At the r²SCAN level, Ba₃Sr₂Ca₂In₄ in P3̄m1 shows a Vzz at the Sr nucleus of -0.16 ×10²¹ V/m², an EFG asymmetry parameter η at the Sr site of 0.00, a magnitude of the Sr quadrupole coupling constant of 1.19 MHz, a highest Sr NQR frequency of 0.198 MHz, a Vzz at the Ca nucleus of 0.20 ×10²¹ V/m² and an EFG asymmetry parameter η at the Ca site of 0.00.
According to r²SCAN, TaNb₃Mn₄ in P4/mmm has an interband ε2 averaged over 800–2500 nm of 15.
According to r2SCAN+rVV10, AgTe₂Se in I4mm has a mean atomic volume of 26 A^3/atom.
At the r²SCAN level, Sr₂Cu₂IrO₅ in P2/m (remark: the magnetic order is undecided) shows a net magnetic moment μ of 0.1 μB/atom.
According to vdW-DF-cx, Ag₂Te₅ in R3̄m has a computed bandgap energy of 0.0 eV.
According to r2SCAN+rVV10 shifted to the HSE06 gap, Na₂Au₂UTe₄ in C2/m has a refractive index n along [010] at λ = 589 nm of 3.24, a refractive index at 589 nm normal to the bc plane of 3.31 and an index of refraction for c-polarized light (589 nm) of 3.59.
At the HSE06 level, Cd3Hg2Zn3S8 in P3m1 (-2% biaxial strain in the (0001) plane) shows a minimum optical phonon frequency ω_min at the Γ point (imaginary modes negative) of 18.68 cm⁻¹.
At the r2SCAN shifted to the HSE06 gap level, matlockite-type SrClF shows a n∞ of 1.67, an ε_inf of 2.78, a n(589 nm) of 1.68, a Δn(λ → ∞) of 0.015, a birefringence Δn at 589 nm of 0.016 and an Abbe number of 61. In the lab, it shows a refractive index of 1.627 (tetragonal, at 589 nm, along c) and an electronic permittivity of 2.71 (in the basal plane).
At the r²SCAN level, KAlBi in P2₁/m shows a mean atomic volume of 34 A^3/atom.
At the r²SCAN level, ZrS in P6₃/mmc shows an optical absorption per unit volume of a small spherical particle in water between 400 and 700 nm of 19 μm²/μm³ and an optical absorption per unit volume of a small spherical particle in water between 700 and 1350 nm of 5.7 μm²/μm³.
At the r²SCAN level, AlB2-type CrB₂ (biaxial ε∥ = +1.5%, (112̄0) plane) (remark: without LO-TO splitting) shows a highest-frequency Γ mode without LO–TO splitting of 886 cm⁻¹.
At the BEEF-vdW level, Ga₂AlPAs₂ in I4̄m2 (biaxial ε∥ = -0.8%, (001) plane) shows a ΔE vs. the undeformed cell of 1.141 meV atom⁻¹ and a half-trace of the in-plane stress tensor (compression negative) of -0.934 GPa.
According to SOGGA11, rutile GeO₂ ([001]–[110] shear strain: +3%) has a low-frequency dielectric constant of 15. Measurements on unstrained GeO2 (P42/mnm) find a static permittivity of 14.5 (single crystal, in the basal plane, infrared reflectance).
At the r²SCAN level, ZrCoIrIn in F4̄3m shows a modulus of rigidity (G) of 74.3 GPa, an elastic modulus (E) of 195 GPa, a ν of 0.31, a calculated density of 11.5 g/cc, a modulus of hydrostatic compression of 174 GPa and a universal anisotropic index of 0.55.
At the r²SCAN level, Li2CdSiS4 in Pmn21 shows a single-axis rms displacement u_rms (Li, 298 K) of 0.143 Å, a single-axis rms displacement u_rms (Cd, 298 K) of 0.129 Å, a single-axis rms displacement u_rms (Si, 298 K) of 0.097 Å and a single-axis rms displacement u_rms (S, 298 K) of 0.113 Å.
At the r²SCAN level, CuSbS in Pmn2₁ shows a Cu 3d partial density of states at the Fermi level per eV per Cu atom of 0.18, a Sb 5s partial density of states at the Fermi level per eV per Sb atom of 0.027, a Sb 5p partial density of states at the Fermi level per eV per Sb atom of 0.58 and a S 3p partial density of states at the Fermi level per eV per S atom of 0.16.